chromium zirconium fluoride (CrZrF6) (space group I4/mmm)
functional: r2SCAN+U+rVV10
maximum on-site magnetic moment: 3.15 μB
saturation magnetization: 0.00 T
energy by which FM order is favored over the best competing order: -1 meV per magnetic atom

Pd (space group Fm-3m), at 6 GPa
functional: EAM (force field)
volume per atom: 14.3 Å3/atom
lab value: Pd (Fm-3m) at ambient pressure: volume 14.71 Å³/atom (diffraction)

CuPS3 (space group C2221)
functional: r2SCAN, on the structure from r2SCANh
optical relative permittivity at the r²SCAN level: 7.34

Li-Sc-Mg-Pt compound LiSc2Mg3Pt2 (space group P-4m2)
functional: r2SCAN
volume per atom: 17.7 Å3/atom

yttrium oxyselenide (space group P-3m1), -2% uniaxial strain along [0001]
functional: PBE
static k value: 14.3

BaFe2O4 (space group P-62m), transition: Néel
functional: r2SCAN+U fit to orders
Weiss constant from a fit to ordered spin states: -1369 K
magnon bandwidth from energy mapping: 134 meV
magnon velocity v_m by energy-mapping analysis: 37.1 km s⁻¹

zinc-blende gallium arsenide (space group F-43m), at 2 GPa
functional: PBEsol
G_VRH: 44.29 GPa
Young's modulus (Voigt–Reuss–Hill average): 111.9 GPa
elastic modulus C11: 119.0 GPa
elastic modulus C12: 58.62 GPa
elastic modulus C44: 57.24 GPa
lab value: GaAs (F-43m) at ambient pressure: shear modulus 46.6 GPa, Young's modulus 119 GPa (single crystal); GaAs (zinc blende, F-43m) at ambient pressure: C12 53.8 GPa (300 K), C44 59.4 GPa (300 K); GaAs (zincblende, F-43m) at ambient pressure: C11 119.04 GPa (single crystal, 298 K, adiabatic)

lithium trifluoroberyllate (space group C2/c)
functional: r2SCAN0
net magnetic moment μ: 0.00 Bohr magnetons per atom

cesium manganate (space group P-1)
functional: r2SCAN+U
calculated minimum direct band gap: 0.52 eV

calcium cobalt iron oxide (Ca2CoFeO6) (space group P-1)
functional: r2SCAN+U
maximum on-site magnetic moment: 3.12 μB
saturation magnetization: 0.77 T
magnitude of the spin polarization at the Fermi level: 100 %
energy by which FM order is favored over the best competing order: 44 meV per magnetic atom

nickel iron fluoride (Ni2Fe3F12) (space group P2)
functional: r2SCAN+U
volume per atom: 11.7 Å3/atom

Cs2LiAuI6 (space group I4/mmm)
functional: r2SCAN+rVV10
net magnetic moment μ: 0.00 Bohr magnetons per atom

sodium tetraborate (space group I41cd)
functional: r2SCAN
ρ: 2.58 g/cm³
energy relative to the most stable decomposition products: -3 meV per atom
E_coh per atom: 6.13 eV/atom
lab value: Na2B4O7 (phase not stated): density 2.4 g/cm³ (glassy solid)

cubic rubidium sulfide, -1.6% biaxial strain in the (001) plane
functional: PBE
remark: doubtful
directionally averaged hole effective mass (harmonic mean): 2.417 m₀

TaZrS2Se2 (space group Pm), sheet, 1 layer
functional: r2SCAN+D3(BJ)
cleavage energy: 0.41 J m⁻²

TlCd2AsTe (space group P3m1)
functional: r2SCANh
net magnetic moment μ: 0.00 Bohr magnetons per atom

β-Li3PO4 (space group Pmn21)
functional: HSE06
calculated bandgap: 7.94 eV
lab value: Li3PO4 (Pnma): optical gap 8.37 eV (single crystal, 78 K, optical absorption edge at K = 100 cm-1)

Zr5ZnSn3 (space group P63/mcm)
functional: PBE
ρ: 7.53 g/cm³
energy relative to the most stable decomposition products: -59 meV per atom
E_coh per atom: 5.21 eV/atom
DOS at E_F: 0.73 per eV per atom

Sn2SbSF5 (space group Pm)
functional: r2SCAN with independent particles and HSE06's gap, at 589 nm
birefringence Δn at 589 nm for a photon energy below the direct gap: 0.337
refractive index at 589 nm (for photon energies below the direct gap): 2.10

ordered InSe0.5S0.5 (space group P3m1), sheet, 4 layers
functional: PBE+D3(BJ)
cleavage energy: 0.31 J m⁻²

ScNi2Si2 (space group I4/mmm)
functional: r2SCAN
net magnetic moment μ: 0.00 Bohr magnetons per atom

α-Ga2O3 (space group R-3c), at 6 GPa
functional: PBEsol
G_VRH: 102.0 GPa
Young's modulus (Voigt–Reuss–Hill average): 268.6 GPa
elastic modulus C11: 417.8 GPa
elastic modulus C12: 198.9 GPa
elastic modulus C13: 154.7 GPa
lab value: Ga2O3 (R-3c): Young's modulus 283.4 GPa (film, (0001) face, nanoindentation); Ga2O3 (β, C2/m) at ambient pressure: shear modulus 88 GPa (Voigt average from measured single-crystal stiffnesses)

Rh8Zn (space group I4/mmm)
functional: r2SCAN
ρ: 11.90 g/cm³
energy relative to the most stable decomposition products: 58 meV per atom
E_coh per atom: 5.04 eV/atom
DOS at E_F: 1.25 per eV per atom

magnesium indium telluride (Mg2In2Te5) (space group C2)
functional: PBE
ρ: 4.61 g/cm³
energy relative to the most stable decomposition products: 18 meV per atom
E_coh per atom: 2.75 eV/atom

strontium telluride (space group Fm-3m), on the lattice of BaTe
functional: PBEsol0
calculated direct band gap: 3.618 eV
lab value: unstrained SrTe (Fm-3m): smallest direct gap 3.6 eV (optical spectroscopy)

sodium gold sulfide (NaAuS) (space group Cmcm)
functional: r2SCAN+rVV10
calculated minimum direct band gap: 2.60 eV

platinum nickel silicide (PtNi4Si5) (space group P4/mmm)
functional: PBE
calculated bandgap: 0.00 eV

2H-molybdenum ditelluride
functional: r2SCAN
net magnetic moment μ: 0.00 Bohr magnetons per atom

lanthanum cadmium tin oxide (La2Cd3Sn3O12) (space group P1)
functional: r2SCAN
remark: or more
largest principal effective mass of holes: 50 m₀

cubic cadmium selenide (space group F-43m), +2.4% biaxial strain in the (001) plane
functional: PBE+D3(BJ)
volume per atom: 28.9 Å3/atom
lab value: unstrained CdSe (P63mc): volume 28.05 Å³/atom (diffraction)

Cd2Mg2S3Se (space group P3m1)
functional: SevenNet-l3i5 (machine-learned potential)
elastic modulus C44: 14.10 GPa

niobium monosulfide (space group I41md)
functional: PBEsol with the coupling to phonons
Sommerfeld coefficient: 4.13 mJ/(mol K²)